Simulation summary

r2SCAN gives Sr2Ni3RhAs4 (space group P-4m2) an energy above hull of 35 meV/atom, a cohesive energy of 4.18 eV/atom, a states at Fermi level of 0.57 per eV per atom, an unenhanced Sommerfeld coefficient of 13.4 mJ/(mol K²) and a density of 7.13 g/cm³.

r2SCAN gives Sr2Ru12P7 (space group P-6) an energy above hull of 40 meV/atom, a cohesive energy of 5.55 eV/atom, a states at Fermi level of 0.50 per eV per atom, an unenhanced Sommerfeld coefficient of 24.8 mJ/(mol K²) and a density of 8.71 g/cm³.

harmonic phonons (r2SCAN+U, with PBEsol+U's Born charges) gives beta-manganese(IV) oxide (MnO2) a ratio of the lowest phonon gap's upper edge to its lower (1 if there is no gap) by r2SCAN+U of 1.09, a zero-point energy by r2SCAN+U of 82.7 meV per atom, a vibrational entropy at 298 K by r2SCAN+U of 39.3 J/(mol K) and a harmonic heat capacity at 298 K by r2SCAN+U of 51.3 J/(mol K). Measurements on it find a standard entropy of 53.1 J/(mol K) (298.15 K, evaluated compilation) and a heat capacity of 54.02 J/(mol K) (rutile, 298 K).

r2SCAN gives Sr2VO4Cl (space group Pbcm) a vibrational entropy (50 K) of 18.4 J/(mol K), a vibrational entropy (100 K) of 62.4 J/(mol K), a vibrational entropy (200 K) of 141.6 J/(mol K), a vibrational entropy (298 K) of 201.6 J/(mol K), a vibrational entropy (600 K) of 323.2 J/(mol K) and a vibrational entropy (1000 K) of 420.8 J/(mol K).

r2SCAN gives Ag2InZn9 (space group R-3m, #166) an energy above hull of 55 meV/atom, a cohesive energy of 1.76 eV/atom, a states at Fermi level of 0.30 per eV per atom, an unenhanced Sommerfeld coefficient of 8.4 mJ/(mol K²) and a density of 8.05 g/cm³.

PBEsol+DMFT gives NbRuCu (space group I4mm) an electronic heat capacity coefficient γ of 6.339 mJ/(mol K²).

PBEsol+DMFT predicts that L12 NbRu3 (space group Pm-3m, #221) (uniaxial ε_[110] = +2.4%, ε_⊥ = 0) has an electronic heat capacity coefficient γ of 13.248 mJ/(mol K²).

r2SCAN gives ordered In0.125Ga0.875As (space group F-43m, #216) an isochoric heat capacity (50 K) of 14.0 J/(mol K), an isochoric heat capacity (100 K) of 30.0 J/(mol K), an isochoric heat capacity (200 K) of 43.0 J/(mol K), an isochoric heat capacity (298 K) of 46.6 J/(mol K), an isochoric heat capacity (600 K) of 49.0 J/(mol K) and an isochoric heat capacity (1000 K) of 49.6 J/(mol K).

PBEsol+DMFT gives Ag4Al5Ni (space group P3m1, #156) an electronic heat capacity coefficient γ of 7.71 mJ/(mol K²).

r2SCAN gives FeMnNZn (space group R3m, #160) an energy above hull of 144 meV/atom, a cohesive energy of 3.70 eV/atom, a states at Fermi level of 0.50 per eV per atom, an unenhanced Sommerfeld coefficient of 4.68 mJ/(mol K²) and a density of 6.87 g/cm³.

r2SCAN predicts that O7Se2Tb2 (space group P42/ncm, #138) has a vibrational entropy (50 K) of 18 J/(mol K), a vibrational entropy (100 K) of 65 J/(mol K), a vibrational entropy (200 K) of 158 J/(mol K), a vibrational entropy (298 K) of 235 J/(mol K), a vibrational entropy (600 K) of 400 J/(mol K) and a vibrational entropy (1000 K) of 535 J/(mol K).

r2SCAN predicts that Al4Ir3La2Mg (space group P-4m2, #115) has an energy above hull of 96 meV/atom, a cohesive energy of 5.28 eV/atom, a states at Fermi level of 0.74 per eV per atom, an unenhanced Sommerfeld coefficient of 17.5 mJ/(mol K²), a density of 8.32 g/cm³ and a formation energy with spin-orbit coupling of -0.741 eV/atom.

PBEsol+DMFT predicts that InNbSn (space group Cmcm, #63) has an electronic heat capacity coefficient γ of 3.060 mJ/(mol K²).

r2SCAN+rVV10 gives ordered BaTe0.75S0.25 (space group Pmmm, #47) a vibrational entropy (50 K) of 19.0 J/(mol K), a vibrational entropy (100 K) of 44.6 J/(mol K), a vibrational entropy (200 K) of 76.4 J/(mol K), a vibrational entropy (298 K) of 95.8 J/(mol K), a vibrational entropy (600 K) of 130.2 J/(mol K) and a vibrational entropy (1000 K) of 155.6 J/(mol K).

r2SCAN+rVV10, harmonic predicts that MgAgBi (space group F-43m) has a ratio of the lowest phonon gap's upper edge to its lower (1 if there is no gap) by r2SCAN of 1.23, a zero-point energy by r2SCAN of 21.2 meV per atom and a vibrational entropy at 298 K by r2SCAN of 131.1 J/(mol K).

r2SCAN gives CuNi (space group P-6m2, #187) an energy above hull of 56 meV/atom, a cohesive energy of 4.22 eV/atom, a states at Fermi level of 0.58 per eV per atom, an unenhanced Sommerfeld coefficient of 2.74 mJ/(mol K²) and a density of 9.31 g/cm³.

r2SCAN predicts that Ge2LaPt2 (space group P21/m, #11) has an energy above hull of 11 meV/atom, a cohesive energy of 5.64 eV/atom, a states at Fermi level of 0.49 per eV per atom, an unenhanced Sommerfeld coefficient of 5.70 mJ/(mol K²), a density of 11.48 g/cm³ and a formation energy with spin-orbit coupling of -1.018 eV/atom.

r2SCAN gives NaSbCl2F4 (space group P42/m) a vibrational entropy (50 K) of 47.2 J/(mol K), a vibrational entropy (100 K) of 100.8 J/(mol K), a vibrational entropy (200 K) of 188.8 J/(mol K), a vibrational entropy (298 K) of 253.6 J/(mol K), a vibrational entropy (600 K) of 381.6 J/(mol K) and a vibrational entropy (1000 K) of 480.8 J/(mol K).

r2SCAN predicts that Ba5Y (space group P4/mmm, #123) has an energy above hull of 114 meV/atom, a cohesive energy of 2.27 eV/atom, a states at Fermi level of 0.96 per eV per atom, an unenhanced Sommerfeld coefficient of 13.56 mJ/(mol K²) and a density of 3.60 g/cm³.

r2SCAN predicts that La2Ni4AlSi (space group P-3m1) has an energy above hull of 25 meV/atom, a cohesive energy of 4.90 eV/atom, a states at Fermi level of 0.74 per eV per atom, an unenhanced Sommerfeld coefficient of 14.00 mJ/(mol K²) and a density of 6.56 g/cm³.

r2SCAN predicts that As2CaNi3 (space group C2/m, #12) has an energy above hull of 41 meV/atom, a cohesive energy of 4.22 eV/atom, a states at Fermi level of 0.63 per eV per atom, an unenhanced Sommerfeld coefficient of 8.94 mJ/(mol K²) and a density of 6.58 g/cm³.

r2SCAN gives K2MoO8PSm (space group Ibca, #73) a vibrational entropy (50 K) of 36 J/(mol K), a vibrational entropy (100 K) of 105 J/(mol K), a vibrational entropy (200 K) of 221 J/(mol K), a vibrational entropy (298 K) of 309 J/(mol K), a vibrational entropy (600 K) of 498 J/(mol K) and a vibrational entropy (1000 K) of 653 J/(mol K).

r2SCAN+rVV10 predicts that BrClHPa (space group R3m, #160) has an energy above hull of 1 meV/atom, a cohesive energy of 4.44 eV/atom, a states at Fermi level of 0.04 per eV per atom, an unenhanced Sommerfeld coefficient of 0.40 mJ/(mol K²), a density of 6.55 g/cm³ and a formation energy with spin-orbit coupling of -1.421 eV/atom.

r2SCAN+rVV10 predicts that glassy Ga0.3Ge0.3W0.2Zn0.2Ox (remark: a learned potential made the glass) has a vibrational entropy at 300 K of 2.47 k_B per atom and a zero-point energy of 73.3 meV/atom.

r2SCAN predicts that CaCoAgP (space group P4/nmm) has an energy above hull of 79 meV/atom, a cohesive energy of 3.87 eV/atom, a states at Fermi level of 0.51 per eV per atom, an unenhanced Sommerfeld coefficient of 4.84 mJ/(mol K²) and a density of 5.36 g/cm³.

a learned potential, harmonic, on a structure that the potential relaxed and DFT didn't predicts that As2Ca2Cd (space group Cmc21, #36) (element: Cd) has a ratio of the lowest phonon gap's upper edge to its lower (1 if there is no gap) by a learned potential of 1, a zero-point energy by a learned potential of 27.2 meV per atom, a vibrational entropy at 298 K by a learned potential of 183.0 J/(mol K), a mean frequency of Cd's vibrations by a learned potential of 108 cm⁻¹ and a root-mean-square displacement of Cd along one axis at 298 K by a learned potential of 0.103 Å.

PBEsol+DMFT predicts that Ag2CoSn (space group P63/mmc, #194) has an electronic heat capacity coefficient γ of 14.436 mJ/(mol K²).

r2SCAN predicts that InSr8Zn2 (space group C2/m, #12) has an energy above hull of 77 meV/atom, a cohesive energy of 1.91 eV/atom, a states at Fermi level of 0.54 per eV per atom, an unenhanced Sommerfeld coefficient of 14.0 mJ/(mol K²) and a density of 3.46 g/cm³.

r2SCAN predicts that AuGa5Sr2 (space group Cmcm, #63) has an energy above hull of 45 meV/atom, a cohesive energy of 3.20 eV/atom, a states at Fermi level of 0.36 per eV per atom, an unenhanced Sommerfeld coefficient of 6.72 mJ/(mol K²), a density of 6.74 g/cm³ and a formation energy with spin-orbit coupling of -0.556 eV/atom.

r2SCAN+rVV10, harmonic predicts that B6HfTi2 (space group R-3m, #166) (element: Hf) has a ratio of the lowest phonon gap's upper edge to its lower (1 if there is no gap) by r2SCAN of 1.19, a zero-point energy by r2SCAN of 98.3 meV per atom, a vibrational entropy at 298 K by r2SCAN of 98.1 J/(mol K), a mean frequency of Hf's vibrations by r2SCAN of 184 cm⁻¹, a mean force constant of Hf by r2SCAN of 404 N/m and a root-mean-square displacement of Hf along one axis at 0 K by r2SCAN of 0.0236 Å.

r2SCAN predicts that CaMg6Y3 (space group P21/m, #11) has an energy above hull of 41 meV/atom, a cohesive energy of 2.55 eV/atom, a states at Fermi level of 0.65 per eV per atom, an unenhanced Sommerfeld coefficient of 15.2 mJ/(mol K²) and a density of 2.76 g/cm³.

r2SCAN gives As2CePt2Pu (space group P-3m1, #164) an energy above hull of 0.0 meV/atom, a cohesive energy of 5.36 eV/atom, a states at Fermi level of 0.26 per eV per atom, an unenhanced Sommerfeld coefficient of 3.66 mJ/(mol K²), a density of 11.91 g/cm³ and a formation energy with spin-orbit coupling of -1.266 eV/atom.